First-principles data

A vanadium dopant on an Al site in AlAs was studied in r2SCAN with HSE06 band edges, where its ε(+/0) − E$_v$ equals 0.14 eV, its E$_c$ − ε(+/0) equals 1.95 eV, its ε(0/−) − E$_v$ equals 1.84 eV and its E$_c$ − ε(0/−) equals 0.25 eV.
Within HSE06 + spin-orbit coupling, p-type carriers in Mg$_3$HgS$_4$ [P$\bar{4}$3m] is found to have a maximum S²σ/τ at 300 K of 27 ×10¹⁰ W/(m K² s), a maximum S²σ/τ at 600 K of 64 ×10¹⁰ W/(m K² s) and a maximum S²σ/τ at 900 K of 81 ×10¹⁰ W/(m K² s).
Within r²SCAN, Cs$_2$MnRhH$_6$ [P$\bar{3}$m1] is found to have a total magnetic moment per atom of 0.10 μB/atom.
Fe4CoSiB2 [I4/mcm] was studied in r²SCAN, where its total magnetic moment per atom equals 1.26 μB/atom. Experimentally, Fe4CoSiB2 (alloy, tetragonal Cr5B3 type, I4/mcm) has a saturation moment per atom of 0.905 μB (5 K, SQUID magnetometry).
Within r²SCAN, YAlSn2 [P4/mmm] is found to have an absorptive part of the interband relative permittivity at 3 eV of 13 and an absorptive part of the interband relative permittivity at 5 eV of 6.8.
Within PBEsol, at the ground state's structure, La$_4$Ga$_2$O$_9$ [P2$_1$/c] (site: La4) is found to have an estimated depth of the Ce³⁺ 5d level below the conduction band edge of -0.05 eV.
Within r2SCAN+D3(BJ)-ATM, Zr$_4$Si$_2$CN [P$\bar{3}$m1] is found to have a DOS within ~0.2 eV of E$_F$ of 0.358 states/eV per atom.
Cs2Ag2HgCl6 [R-3m] was studied in r2SCAN+rVV10, where its minimum silver–chlorine bond distance d$_{min}$ equals 2.45 Å, its minimum mercury–chlorine bond distance d$_{min}$ equals 2.66 Å and its minimum cesium–chlorine bond distance d$_{min}$ equals 3.53 Å.
β-PbO [Pbcm] was studied in r2SCAN+rVV10, where its calculated bandgap energy equals 2.42 eV. In the lab, it shows a band gap of 2.7 eV (β-PbO massicot, orthorhombic).
Ga$_{Ni}$ in NiTl$_2$OsO$_6$ [Fm$\bar{3}$m] (1/4 substitution) was studied in GGA-PBEsol (remark: not the ground state), where its energy of substitution equals -2.62 eV.
Within r²SCAN, CaLa$_6$Zn$_2$ [C2/m] is found to have a total magnetic moment per atom of 0.05 μB/atom.
Within r2SCAN+U+rVV10, Tl2CuBr4 [P4/mmm] is found to have a V$_{zz}$(Br) of 24.9 ×10²¹ V/m², a η$_Q$(Br) of 0.22, a Br NQCC (absolute value) of 186 MHz and a highest Br NQR frequency of 93.7 MHz.
Within r2SCAN+rVV10, C$_{15}$H$_{13}$N$_3$OS$_2$ [P$\bar{1}$] is found to have a hole eff. mass (3° from [111]) of 3.4 m₀ and a hole eff. mass (23° from [1$\bar{1}$1]) of 9.5 m₀.
TaV$_2$Si$_6$ [C222] (P = 7.5 GPa) was studied in SG4, where its DOS within ~0.2 eV of E$_F$ equals 0.481 states/eV per atom.
BaRuV2O8 [P-3] was studied in r²SCAN, where its electron effective mass equals 6.00 m₀.
Ti$_4$C$_3$O [Cmmm] was studied in BLYP+U, where its DOS within ~0.2 eV of E$_F$ equals 0.355 states/eV per atom.
Within HSE, the (001) La$_2$N$_2$Se surface [C2/c] (N-terminated, with La beneath, from the bulk band edges) is found to have a valence band maximum below the vacuum level of 4.11 eV.
Within r²SCAN, the (10$\bar{1}$4) Hf$_2$Zr$_3$N$_4$ surface [P$\bar{3}$m1] is found to have a work function of 2.55 eV.
La3RhAl3Ge2 [P-62m] was studied in r²SCAN, where its unscreened intraband plasma energy equals 2.45 eV, its lowest bare plasma energy over all polarisations equals 2.21 eV, its lowest-energy plasmon equals 13.97 eV, its solar absorptance of an opaque sample equals 49 %, its visible light transmission (VLT) through a 10 nm film equals 19 % and its spectral width of the hyperbolic regime equals 0.00 eV.
L12 TiPt$_3$ was studied in r²SCAN, where its bulk modulus equals 259 GPa.
Within HSE06 + spin-orbit coupling, p-type carriers in ZnScF$_5$ [C2/c] is found to have a thermoelectric power (TEP) at 300 K with doping of 1e+18 per cubic centimetre of 642 uV/K, a thermoelectric power (TEP) at 300 K with doping of 1e+19 per cubic centimetre of 445 uV/K, a thermoelectric power (TEP) at 300 K with doping of 1e+20 per cubic centimetre of 254 uV/K and a thermoelectric power (TEP) at 300 K with doping of 1e+21 per cubic centimetre of 106 uV/K.
Within r2SCAN+rVV10, P4/nmm ThOTe(001) on Fd-3m MgAl2O4(100) is found to have a shortest nearest-neighbor distance across the interface of 2.41 Å and an interface dipole of -0.11 eV.
Within PBE0, the F$_{O}$–F$_{O}$ pair in wurtzite BeO is found to have a complex binding energy for F$_{O}^{+}$ + F$_{O}^{+}$ → (F$_{O}$–F$_{O}$)$^{2+}$ (> 0 is attractive) of -0.72 eV, a complex binding energy for F$_{O}^{-}$ + F$_{O}^{+}$ → (F$_{O}$–F$_{O}$)$^{0}$ (> 0 is attractive) of 1.43 eV and a complex binding energy for F$_{O}^{-}$ + F$_{O}^{-}$ → (F$_{O}$–F$_{O}$)$^{2-}$ (> 0 is attractive) of 0.60 eV.
Within HSE, CaW$_3$O$_9$ [P2$_1$/m] is found to have a largest sphere-integrated W moment magnitude of 0.50 Bohr magnetons.
Within r²SCAN, Zn$_7$Ga$_3$ [C2/m] is found to have a plasma energy ħω_p of 8.26 eV, a root-mean-square Fermi velocity of 13.3 ×10⁵ m/s, a resistivity–mean free path product (ρλ) of 10.3 ×10⁻¹⁶ Ω m², an ω$_p$,min of 6.35 eV, a maximum Drude plasma frequency of 9.18 eV and a product of bulk resistivity and mean free path (ρ$_{0λ}$) along the optimal axis of 8.58 ×10⁻¹⁶ Ω m².
Sn$_{In}$ in In$_3$AlP$_4$ [P$\bar{4}$3m] (in the growth limit that most favours this defect) was studied in r2SCAN with HSE06 band edges, where its defect formation energy E^f for a mid-gap Fermi level equals 0.04 eV.
Within r2SCAN with HSE06 band edges, Tl$_{Pb}$ in Pb$_4$Zr$_3$TiO$_{12}$ [P1] (at (0.24, 0.5, 0.74), Wyckoff 1a) is found to have an ε(+/−) − E$_v$ of 0.89 eV and an E$_c$ − ε(+/−) of 3.08 eV.
Within r²SCAN, FeCo2Sn3 [Pmma] is found to have a dω/dP of the highest-frequency phonon of 4.9 cm-1/GPa, a Gruneisen parameter of the highest phonon mode of 1.85, a lowest mode Grüneisen constant from 50 cm-1 upwards of 0.0 and an incompressibility of 102 GPa.
O$_{F}$ in YOF [P2$_1$/c] was studied in r2SCAN with HSE06 band edges, where its zero-phonon energy for electron capture at a centre of charge 0 equals 5.31 eV, its lattice relaxation energy for electron capture by the 0 charge state equals 1.42 eV, its average phonon energy ⟨ħω⟩ for electron trapping at a defect of charge 0 equals 44 meV, its lower bound on the Huang–Rhys factor S for electron capture in charge state 0 equals 32.1, its classical barrier for nonradiative electron capture in the 0 charge state equals 2.66 eV and its emission maximum assuming radiative electron capture by a center of charge 0 equals 3.89 eV.
C$_6$H$_4$BClFIO$_2$ [P$\bar{1}$] was studied in r2SCAN+rVV10, where its oxygen 2p occupation number per atom equals 4.8, its occupied O 2p band centre relative to the VBM equals -3.92 eV, its iodine 5p occupation number per atom equals 3.8, its occupied I 5p band centre relative to the VBM equals -3.34 eV, its chlorine 3p occupation number per atom equals 5.4 and its occupied Cl 3p band centre relative to the VBM equals -1.95 eV.
Within r²SCAN, TiCr$_2$B$_2$ [I4/mmm] is found to have a Ti-3d N(E$_F$) per eV per Ti atom of 0.57, a Cr-3d N(E$_F$) per eV per Cr atom of 0.50 and a B-2p N(E$_F$) per eV per B atom of 0.096.
Within r²SCAN, EuAg2Si2 [I4/mmm] is found to have a log-log slope of magnetic moment versus volume of 0.03 and a bulk modulus of 84.5 GPa.